Calculated properties

compound  symmetry  case  experiment  functional  remark  result
monoclinic Sm(IO₃)₃  P2₁/c  point defect S_O, on the 4e position, fractional coordinates 0.36, 0.66, 0.05  -  HSE06  4f levels left out  (+4/+3) charge transition level above the VBM 0.95 eV; (+4/+3) charge transition level below the CBM 4.04 eV; (+3/+2) charge transition level above the VBM 1.46 eV; (+3/+2) charge transition level below the CBM 3.53 eV; (+2/+1) charge transition level above the VBM 1.78 eV; (+2/+1) charge transition level below the CBM 3.21 eV
orthorhombic Au₂(SeO₃)₂(SeO₄)  Cmc2₁  point defect Oᵢ, at the chemical potentials of the host's decomposition phases  -  r2SCAN+rVV10 with HSE06 band edges  -  charge-state +1 formation energy (E_F at the VB maximum) -0.17 eV; charge-state 0 formation energy (E_F at the VB maximum) 2.16 eV; charge-state -1 formation energy (E_F at the VB maximum) 4.88 eV; charge-state -2 formation energy (E_F at the VB maximum) 8.16 eV
Zr2ZnC  R-3m  -  -  r2SCAN  -  CIE 1976 lightness 69; a* (CIELAB colour) 9; CIE b* -8; C* 12
BaYNiO4  Cmcm  -  -  r2SCAN+U  the magnetic order is undecided  max. atomic moment 1.26 Bohr magnetons; saturation magnetization 0.13 T; absolute value of the spin polarization at E_F 100 %; magnetic energy difference ΔE = E_other − E_FM (lowest-energy other order) 2 meV per magnetic atom
tetragonal Cu₂ZnSnSe₄  I4̄2m  uniaxially strained by -2.4% along [110]  -  PET-OMAD-S (machine-learned potential)  -  wavenumber of the lowest-lying optical phonon at the Brillouin zone centre (negative if imaginary) 57.73 cm^-1
MnP-type RuAs  -  -  -  r2SCAN  -  Ru 4d PDOS per atom integrated over occupied states 7.4; Ru 4d-band center vs. E_F (occupied states) -2.63 eV; As 4s PDOS per atom integrated over occupied states 1.5; As 4s-band center vs. E_F (occupied states) -12.13 eV; As 4p PDOS per atom integrated over occupied states 3.3; As 4p-band center vs. E_F (occupied states) -4.67 eV
Na2BiMoF8  P2/m  -  -  r2SCAN+U  -  electric field gradient V_zz at Na 1.02 ×10²¹ V/m²; asymmetry parameter of the electric field gradient at Na 0.04; modulus of the sodium nuclear quadrupole coupling e²Qq/h 2.55 MHz; highest-frequency Na NQR line 1.28 MHz; electric field gradient V_zz at Bi 20.1 ×10²¹ V/m²; asymmetry parameter of the electric field gradient at Bi 0.18
orthorhombic Ge₂Si₁₁C  Imm2  P = 3 GPa  -  PBEsol  -  cell volume per atom 18.2 Å3/atom
monoclinic LaSc₂N₃  Pm  -  -  r2SCAN  -  cell volume per atom 15.2 Å3/atom
monoclinic Cu₂Ga₂Se₇Cl₈  C2/c  -  -  r2SCAN+rVV10  -  DOS-weighted average of E − E_VBM over occupied Se 4p states -3.28 eV; Cl 3p PDOS per atom integrated over occupied states 5.4; DOS-weighted average of E − E_VBM over occupied Cl 3p states -3.17 eV
orthorhombic ordered Hf₀.₅Zr₀.₅Ni₂B₂  Cmmm  -  -  PBEsol+DMFT  -  calculated band gap 0.00 eV
GaBr3  P21/c  -  GaBr3 (phase not stated): formation enthalpy -1 eV/atom (298 K)  OFR2  -  E_form -0.82 eV per atom
orthorhombic CaIn₂O₄  Cmcm  -  -  r2SCAN  -  In 5s PDOS per atom integrated over occupied states 0.6; DOS-weighted average of E − E_VBM over occupied In 5s states -4.52 eV; In 5p PDOS per atom integrated over occupied states 0.7; DOS-weighted average of E − E_VBM over occupied In 5p states -2.78 eV; O 2p PDOS per atom integrated over occupied states 5.1; DOS-weighted average of E − E_VBM over occupied O 2p states -1.67 eV
cubic Nb₃Co₆Si₂  Im3̄m  -  -  r2SCAN  -  E_form -0.36 eV per atom
tetragonal ordered In₀.₂₅Ga₀.₇₅Sb  P4̄2₁m  -  -  r2SCAN+rVV10  -  theoretical density 5.64 g cm⁻³; ΔE vs. competing phases 5 meV atom⁻¹; cohesive energy of the solid 3.07 eV per atom
tetragonal ordered In₀.₂Al₀.₈Sb₀.₈As₀.₂  I4̄  -  -  PET-OMAD-S+D3(BJ) (machine-learned potential)  -  G_H 26.82 GPa; polycrystalline Young's modulus (Hill) 69.40 GPa; c11 85.61 GPa; c12 38.01 GPa; c13 44.51 GPa; c33 80.16 GPa
Sc2MgPt  P4/mmm  -  -  r2SCAN  -  cell volume per atom 20.2 Å3/atom
cubic Ga₄As₃N  P4̄3m  free holes  -  HSE06 + SOC  -  Seebeck coefficient (1e+18 cm⁻³ doping, 300 K) -6 uV/K; Seebeck coefficient (1e+19 cm⁻³ doping, 300 K) 31 uV/K; Seebeck coefficient (1e+20 cm⁻³ doping, 300 K) 102 uV/K; Seebeck coefficient (1e+21 cm⁻³ doping, 300 K) 58 uV/K
Ga2Se2S  Cc  -  -  r2SCAN  signs depend on the cell's orientation  piezoelectric matrix element d31 (strain-charge form) -1.4 pC/N; piezoelectric matrix element d32 (strain-charge form) -2.1 pC/N; piezoelectric matrix element d33 (strain-charge form) 2.5 pC/N; piezoelectric matrix element d35 (strain-charge form) -1.1 pC/N
hexagonal TaSi₂  -  -  superconducting temperature 0.35 K (on a single crystal)  r2SCAN  -  λ 0.38; Σλ_ν/λ for the three lowest phonon branches (ν = 1–3) 31 %; T_c 0.27 K; anisotropic superconducting transition temperature 0.29 K; McMillan T_c 0.32 K; Allen–Dynes T_c 0.32 K
amorphous Zn53Sn39Ga8 oxide  -  -  -  r2SCAN+rVV10  a learned potential made the glass  harmonic c_V at 100 K 0.192 J/g·K; harmonic c_V at 150 K 0.279 J/g·K; harmonic c_V at 200 K 0.346 J/g·K; harmonic c_V at 250 K 0.395 J/g·K; harmonic c_V at 300 K 0.431 J/g·K; harmonic c_V at 400 K 0.476 J/g·K
SnGeBi4Se8  -  sheet, +1% biaxial strain in its plane  -  HSEsol  doubtful  EA 6.02 eV
rhombohedral MgSc₂SnO₆  R3  -  -  r2SCAN  -  C15 -1.8 GPa
monoclinic LiCu₂TaSe₂S₂  P2  -  -  SevenNet-0 (machine-learned potential)  -  B_0 21 GPa
orthorhombic Hg₂ZnS₃  Cmc2₁  free holes  -  HSE06 + SOC  -  Seebeck coefficient (1e+18 cm⁻³ doping, 900 K) 698 uV/K; Seebeck coefficient (1e+19 cm⁻³ doping, 900 K) 502 uV/K; Seebeck coefficient (1e+20 cm⁻³ doping, 900 K) 307 uV/K; Seebeck coefficient (1e+21 cm⁻³ doping, 900 K) 137 uV/K
monoclinic KTlOsF₆  C2  -  -  r2SCAN  -  magnetic moment per atom 0.22 μB per atom
tetragonal ordered ZrGe₀.₅Si₀.₅Se  P4̄m2  -  -  r2SCAN  -  E_form -1.19 eV per atom
orthorhombic Ba₂ZnSb₂(110) surface  Ibam  top layer Ba, then Sb, from the bulk band edges  -  HSE06  -  valence band maximum below the vacuum level 2.70 eV
monoclinic YCoF₇  P2₁/c  -  -  r2SCAN+U  -  Y 4d PDOS per atom integrated over occupied states 0.9; DOS-weighted average of E − E_VBM over occupied Y 4d states -2.68 eV; Co 3d PDOS per atom integrated over occupied states 6.6; DOS-weighted average of E − E_VBM over occupied Co 3d states -3.63 eV; F 2p PDOS per atom integrated over occupied states 5.5; DOS-weighted average of E − E_VBM over occupied F 2p states -2.00 eV
orthorhombic Bi₂SiO₅ (100)/rhombohedral Al₆Ge₅ (101̄1) interface  -  -  -  r2SCAN+rVV10 with HSE06 band edges  -  barrier height for holes going from Bi₂SiO₅ to Al₆Ge₅ -2.51 eV; barrier height for electrons going from Al₆Ge₅ to Bi₂SiO₅ 0.419 eV
rhombohedral CsZn₂NpCl₈  R3̄  -  -  r2SCAN+rVV10 shifted to the HSE06 gap  -  refractive index n (λ → ∞) 1.72; electronic dielectric constant 2.97; index of refraction at 589 nm 1.75; long-wavelength birefringence 0.027; birefringence value (Δn) at λ = 589 nm 0.031; Abbe number 45
K2PaU2Se6  C2/m  -  -  r2SCAN+rVV10  -  average Bader charge of K 0.81 e; average Bader charge of Pa 2.05 e; average Bader charge of U 1.85 e; average Bader charge of Se -1.23 e